Computed values

We ran r2SCAN+D3(BJ) on orthorhombic SiC [Cmmm] (biaxial ε∥ = +1.6%, (001) plane) and found that its frequency of the lowest Γ-point optical mode (negative values denote imaginary frequencies) is 262.4 cm^-1.
We ran EAM (force field) on trigonal Mo4W5 [P-3m1] (+3% [1-100]/[0001] shear strain) and found that its frequency of the lowest Γ-point optical mode (negative values denote imaginary frequencies) is 113.2 cm^-1.
When trigonal SrZn2F6 [P-31m] (+2% axial strain along [1-100] at fixed cross-section) is calculated with GGA-PBEsol, the frequency of the lowest Γ-point optical mode (negative values denote imaginary frequencies) is 97.56 cm^-1, the average high-frequency dielectric constant is 2.310 and the static refractive index n(0) averaged over directions is 1.520.
When orthorhombic La2Sc3P4As [Imm2] (biaxial ε∥ = +2.4%, (010) plane) is calculated with r²SCAN, the frequency of the lowest Γ-point optical mode (negative values denote imaginary frequencies) is 42.17 cm^-1.
When rhombohedral AgGeP [R3m] (fixed AuGeP cell) is calculated with BEEF-vdW, the frequency of the lowest Γ-point optical mode (negative values denote imaginary frequencies) is 62.59 cm^-1.
When orthorhombic ordered Mg0.5Hg0.5Se0.5Te0.5 [Pmm2] is calculated with r²SCAN, the frequency of the lowest Γ-point optical mode (negative values denote imaginary frequencies) is 26.61 cm^-1.
When cubic SrLaAuIn [F-43m] is calculated with PET-MAD-S 1.6 (machine-learned potential), the frequency of the lowest Γ-point optical mode (negative values denote imaginary frequencies) is 25.20 cm^-1.
When Sr4AsP11 [P1] is calculated with GGA-PBEsol, the frequency of the lowest Γ-point optical mode (negative values denote imaginary frequencies) is 49.93 cm^-1.
When trigonal VTiSiC3 [P3m1] is calculated with HSE, the frequency of the lowest Γ-point optical mode (negative values denote imaginary frequencies) is 112.4 cm^-1.
We ran PET-OMAD-S (machine-learned potential) on tetragonal BeAg2SnTe4 [I-42m] and found that its frequency of the lowest Γ-point optical mode (negative values denote imaginary frequencies) is 41.64 cm^-1.
When MgAl2O4 spinel [Fd-3m] (-3% uniaxial strain along [111]) is calculated with r²SCAN, the frequency of the lowest Γ-point optical mode (negative values denote imaginary frequencies) is 266.1 cm^-1, the directionally averaged lattice thermal conductivity κL at 300 K is 40.89 W/m·K, the κph(300 K) perpendicular to the c axis is 39.87 W/m·K, the lattice thermal conductivity parallel to c (300 K) is 42.92 W/m·K and the κl,avg (300 K, no isotope scattering) is 41.41 W/m·K. Measurements on unstrained MgAl2O4 (Fd-3m) find a thermal conductivity of 19 W/(m K) (295 K). Measurements on unstrained MgAl2O4 (spinel, Fd-3m) find a thermal conductivity of 14.6 W/(m K) (298 K) and a thermal conductivity of 0.15 W/(cm K), or 15 W/(m K) (single crystal, 298 K).
When Pb3BeSSe3 [Cm] is calculated with GGA-PBEsol, the frequency of the lowest Γ-point optical mode (negative values denote imaginary frequencies) is 36.91 cm^-1.
When trigonal RbHgScF6 [P312] is calculated with HISS+SOC, the frequency of the lowest Γ-point optical mode (negative values denote imaginary frequencies) is 52.42 cm^-1.
We ran r²SCAN on monoclinic AlGa3N3As [Cm] and found that its frequency of the lowest Γ-point optical mode (negative values denote imaginary frequencies) is 81.97 cm^-1.
We ran GGA-PBEsol on monoclinic Pd3Ag2Cu2 [C2/m] and found that its frequency of the lowest Γ-point optical mode (negative values denote imaginary frequencies) is 95.69 cm^-1.
When monoclinic ordered GeS0.2Se0.2Te0.6 [Cm] (biaxial ε∥ = -1%, (001) plane) is calculated with PET-OMAD-S (machine-learned potential), the frequency of the lowest Γ-point optical mode (negative values denote imaginary frequencies) is 44.32 cm^-1.
When tetragonal Mg6ZnGa [I4/mmm] is calculated with GGA-PBEsol, the frequency of the lowest Γ-point optical mode (negative values denote imaginary frequencies) is 77.56 cm^-1.
When orthorhombic Ni5Cu2 [Immm] is calculated with PET-OMat-S (machine-learned potential), the frequency of the lowest Γ-point optical mode (negative values denote imaginary frequencies) is 84.81 cm^-1.
When triclinic CaZrPbO5 [P-1] (uniaxial strain ∥ [100]: -1.2%) is calculated with GGA-PBEsol, the frequency of the lowest Γ-point optical mode (negative values denote imaginary frequencies) is 59.33 cm^-1, the average high-frequency dielectric constant is 5.359 and the static refractive index n(0) averaged over directions is 2.315.
When tetragonal BaSr2CaPd [P4/mmm] is calculated with GGA-PBEsol, the frequency of the lowest Γ-point optical mode (negative values denote imaginary frequencies) is 36.45 cm^-1, the phonon-induced electrical resistivity parallel to the basal plane at 300 K is 37.39 μΩ-cm, the c-axis electron-phonon resistivity at 300 K is 26.37 μΩ-cm, the electron-phonon interaction constant lambda is 0.177 and the electronic MFP λe (T = 300 K) is 9.762 nm.
We ran rVV10 on NbWSe4 [Cm] (on the lattice of NbWTe4) and found that its frequency of the lowest Γ-point optical mode (negative values denote imaginary frequencies) is -35.21 cm^-1.
When monoclinic CsVBr6 [C2/m] is calculated with HSE, the frequency of the lowest Γ-point optical mode (negative values denote imaginary frequencies) is 22.81 cm^-1.
When quaternary Heusler MnCoNiSn (biaxial ε∥ = -1%, (001) plane) is calculated with MACE-MPA-0 (machine-learned potential), the frequency of the lowest Γ-point optical mode (negative values denote imaginary frequencies) is 167.3 cm^-1.
When rhombohedral V2RhC [R-3m] is calculated with GGA-PBEsol, the frequency of the lowest Γ-point optical mode (negative values denote imaginary frequencies) is 111.0 cm^-1, the phonon-induced electrical resistivity parallel to the basal plane at 300 K is 17.00 μΩ-cm, the c-axis electron-phonon resistivity at 300 K is 61.79 μΩ-cm, the electron-phonon interaction constant lambda is 0.573 and the electronic MFP λe (T = 300 K) is 3.809 nm.
When rutile MoO2 [P42/mnm] is calculated with MACE-MPA-0 (machine-learned potential), the frequency of the lowest Γ-point optical mode (negative values denote imaginary frequencies) is 122.2 cm^-1.
We ran PET-MAD-S 1.6 (machine-learned potential) on cubic ordered Sn0.5Ge2.5N4 [F-43m] and found that its frequency of the lowest Γ-point optical mode (negative values denote imaginary frequencies) is 152.5 cm^-1, its directionally averaged lattice thermal conductivity κL at 300 K is 29.81 W/m·K and its κl,avg (300 K, no isotope scattering) is 31.53 W/m·K.
We ran rVV10 on triclinic C18H14O2S2 [P-1] (pressure: 2 GPa) and found that its frequency of the lowest Γ-point optical mode (negative values denote imaginary frequencies) is 65.11 cm^-1.
We ran GGA-PBEsol on spinel MgAl2Se4 and found that its frequency of the lowest Γ-point optical mode (negative values denote imaginary frequencies) is 81.89 cm^-1, its average high-frequency dielectric constant is 6.954, its static refractive index n(0) averaged over directions is 2.637 and its birefringence n∥ − n⊥ relative to the optic axis is 0.000.
When MgCd3S4 [C2/m] is calculated with SevenNet-l3i5 (machine-learned potential), the frequency of the lowest Γ-point optical mode (negative values denote imaginary frequencies) is 61.43 cm^-1.
We ran PET-MAD-S 1.6 (machine-learned potential) on tetragonal PtAg2Zn3 [P4/mmm] and found that its frequency of the lowest Γ-point optical mode (negative values denote imaginary frequencies) is 53.29 cm^-1.
We ran GGA-PBEsol on monoclinic K2TeBr4I2 [C2/m] and found that its frequency of the lowest Γ-point optical mode (negative values denote imaginary frequencies) is 24.78 cm^-1.
We ran r²SCAN on monoclinic Cu2CdIn2Se5 [Cm] and found that its frequency of the lowest Γ-point optical mode (negative values denote imaginary frequencies) is 36.43 cm^-1.